DFT results

HSE06 + spin-orbit coupling predicts that holes in the valence band of hexagonal Y3CuGeSe7 in P6_3 has a Seebeck coefficient α for a doping density of 1e+18/cm³ at 300 K of 471 μV/K, a Seebeck coefficient α for a doping density of 1e+19/cm³ at 300 K of 275 μV/K, a Seebeck coefficient α for a doping density of 1e+20/cm³ at 300 K of 112 μV/K and a Seebeck coefficient α for a doping density of 1e+21/cm³ at 300 K of 40 μV/K. HSE06 hybrid DFT predicts that the V_N–V_B pair in h-boron nitride in P6_3/mmc (remark: the host may rearrange around v_B–v_N(+1); v_B can rearrange into a lower defect) has an association energy for V_B (q = 0) + V_N (q = +1) -> (V_B-V_N) (q = +1) (isolated defects minus complex) of 3.58 eV. r2SCAN+rVV10 predicts that C10H8CdN2O2S2 in P21/c has an rms vibrational amplitude of Cd in the a direction at 298 K of 0.133 Å, a square root of the b-axis mean-square displacement of Cd at 298 K of 0.135 Å, an rms vibrational amplitude of cadmium in the c direction at 298 K of 0.153 Å, an rms vibrational amplitude of C in the a direction at 298 K of 0.143 Å, a square root of the b-axis mean-square displacement of C at 298 K of 0.152 Å and an rms vibrational amplitude of carbon in the c direction at 298 K of 0.139 Å. r2SCAN meta-GGA predicts that Ir2Ga13 in P-1 has a plasma frequency ω_p of 3.65 eV, an RMS Fermi velocity of 6.30 ×10⁵ m/s, a bulk resistivity × electron mean free path of 26.2 ×10⁻¹⁶ Ω m², a minimum plasma frequency of 2.41 eV, a largest intraband plasma frequency of 4.80 eV and a ρλ product along the best axis of 16.8 ×10⁻¹⁶ Ω m². r2SCAN meta-GGA gives orthorhombic La2Pd4Zn5 intermetallic in Fmmm a shear modulus μ of 33.1 GPa, a tensile modulus of 89.4 GPa, a transverse contraction ratio of 0.35, a ρ of 8.22 g/cm³, a bulk modulus (K) of 98.6 GPa and an A_U of 0.21. Measurements on SrHfO3 (Pnma) find a = 4.069 Å (perovskite, pseudocubic one-formula cell, on the paper's own axes). HSE06+D3 predicts that orthorhombic strontium hafnate in Pnma has a cell length a of 5.755 Å, a lattice constant b of 8.101 Å and a c of 5.719 Å. r2SCAN meta-GGA predicts that monoclinic Ca2PaIr2 intermetallic in C2/c has a protactinium 6d occupation number per atom of 3.5, a Pa 6d-band center vs. E_F (occupied states) of -2.71 eV, a protactinium 5f occupation number per atom of 1.7, a Pa 5f-band center vs. E_F (occupied states) of -1.99 eV, an iridium 5d occupation number per atom of 8.1 and an Ir 5d-band center vs. E_F (occupied states) of -3.01 eV. r2SCAN meta-GGA gives orthorhombic Ti3Nb3Al2 intermetallic in Pmmm an average QTAIM charge of Ti of 0.88 e, an average QTAIM charge of Nb of -0.38 e and an average QTAIM charge of Al of -0.74 e. HISS predicts that tetragonal Mg3HfNi4 intermetallic in P4/mmm has a computed band gap of 0.0 eV. r2SCAN with HSE06 band edges gives the point defect Vac_V in monoclinic K3VO3S in P2_1/m (remark: further charges may be stable) a trap level E_t − E_v (+/0) of 3.03 eV and a trap depth E_c − E_t (+/0) of 1.30 eV. r2SCAN shifted to the HSE06 gap predicts that Ce2Hf2O5Se2 in I4/mmm has a real part of the refractive index at 589 nm with the electric field perpendicular to c of 2.32 and a refractive index along the c axis at 589 nm of 2.20. HSE06 hybrid DFT gives a (010)-oriented orthorhombic antiperovskite Ca3SiO surface in Pnma (a half-occupied layer of Ca termination above O, from the bulk band edges) (remark: The ionisation energy lies outside the usual range, so it may be wrong) a CBM depth below vacuum of 1.0 eV. r2SCAN meta-GGA predicts that the (001) face of monoclinic Tb2Al3Si2 (terbium aluminum silicide) in C2/m (Si termination above Tb) has a displacement of surface silicon atoms away from the middle of the slab of 0.07 Å. r2SCAN+rVV10 predicts that orthorhombic Ba2CuHfS5 (barium copper hafnium sulfide) in Cmc2_1 has a ρλ figure of merit along the worst transport axis of 822 ×10⁻¹⁶ Ω m². r2SCAN+rVV10 gives TaOI2Cl in C2/m a hull distance of 11 meV per atom, a cohesive energy of 4.61 eV atom⁻¹, a ρ of 5.71 g/cm³ and an E_form (SOC) of -1.519 eV atom⁻¹. PET-OMat-S (machine-learned potential) predicts that hexagonal SrMn2Al9 intermetallic in P6/mmm (remark: doubtful: it relaxed to a cell whose proportions differ from the given one's by over 8%) has a lowest zone-center optical phonon frequency (negative if imaginary) of -61.76 cm-1. r2SCAN meta-GGA gives Sc3Co8Ge in R3m a volume magnetization μ_0M of 0.80 T and a spin polarization at the Fermi level of -77 %. MACE-MPA-0 (machine-learned potential) gives rhombohedral ordered Lu2Zr1.5Ti0.5O7 in R-3m a Debye temperature from elastic constants of 497.2 K. Measurements on CdSe (P63mc) find a volume of 28.05 Å³/atom (diffraction). rVV10 predicts that rhombohedral cadmium selenide in R-3m has a cell volume per atom of 30 Å^3/atom. HSE06 hybrid DFT gives monoclinic K3(AsF6)Cl2 in C2/m a computed direct band gap of 5.01 eV and a computed band-gap energy (incl. SOC) of 5.01 eV. r2SCAN+rVV10 predicts that triclinic C2H6BiN9OS in P-1 has an elastic modulus c45 of -1.4 GPa, an elastic modulus c46 of -0.6 GPa and an elastic modulus c56 of 0.5 GPa. HSE06 hybrid DFT gives cubic YbIrF6 (ytterbium iridium fluoride) in Fm-3m a maximum absolute local magnetic moment on Yb (atomic-sphere integration) of 0.99 μ_B. AM05 predicts that orthorhombic ZnSbS in Pmn2_1 (remark: doubtful: it includes the strain energy of another functional's geometry) has an enthalpy of formation of -0.2 eV atom⁻¹. r2SCAN + spin-orbit coupling gives monoclinic KAuPSe2S in C2/m a valence-band spin splitting Δ_v of 0.00 meV, a valence-band linear Rashba/Dresselhaus spin-splitting coefficient of 0.00 eV Å, a SOC-induced conduction-band spin splitting of 0.00 meV and a conduction-band spin-splitting constant α of 0.00 eV Å. r2SCAN-L predicts that monoclinic MgYAg6 intermetallic in C2/m has a density of electronic states g(E) within roughly 0.4 eV on either side of the Fermi level of 0.388 states/eV per atom. r2SCAN meta-GGA predicts that hexagonal SrYbSi4N7 in P6_3mc has an electron density-of-states effective mass of 5.5 m_e, an effective DOS N_c (T = 300 K) of 3.3e+20 cm^-3, a splitting between the lowest CB and the next like-spin CB of 0.00 eV, an energy offset to the CBM of the other spin channel of 3.07 eV, a hole effective mass m_p* of 2.0 m_e and a hole density-of-states effective mass of 4.1 m_e. DFT (PBEsol) predicts that tetragonal NpCuAsO in P4/nmm has a magnetic moment per atom of 0.8 μB/atom. r2SCAN+rVV10 predicts that cubic ordered Ba0.25Sr0.75Cl2 in Pm-3m has a hull distance of 19 meV per atom, a cohesive energy of 4.49 eV atom⁻¹ and a ρ of 3.26 g/cm³. PET-OMat-S (machine-learned potential) gives Ti3GeO8 in Pmmm a cell volume per atom of 10 Å^3/atom. HSE06 + spin-orbit coupling predicts that electron carriers in hexagonal LuAuSi (lutetium gold silicide) in P-6m2 has a Seebeck coefficient α for a doping density of 1e+18/cm³ at 300 K of -9 μV/K, a Seebeck coefficient α for a doping density of 1e+19/cm³ at 300 K of -9 μV/K, a Seebeck coefficient α for a doping density of 1e+20/cm³ at 300 K of -11 μV/K and a Seebeck coefficient α for a doping density of 1e+21/cm³ at 300 K of -17 μV/K. r2SCAN with HSE06 band edges predicts that the point defect Cl_S in α-yttrium fluorosulfide (defect formation energy minimized over growth conditions) (remark: further charges may be stable) has an E_form (E_F at midgap) of -1.15 eV. r2SCAN meta-GGA gives cubic ZrCoIrIn intermetallic in F-43m a bulk modulus K of 174 GPa.